First-principles data

Q: What does r2SCAN+U fit to orders give for BiFeO3 (space group P4mm) (transition: Néel)?
A: The mean-field Néel temperature by the fit to orders is 519 K, the Curie-Weiss temperature by the fit to orders is -632 K, the magnon bandwidth by the fit to orders is 55 meV and the magnon speed by the fit to orders is 21.9 km/s.
Experimentally, BiFeO3 (R3c) has a highest magnon energy of 72.5 meV (at 5 K, by inelastic neutron scattering, on co-aligned single crystals).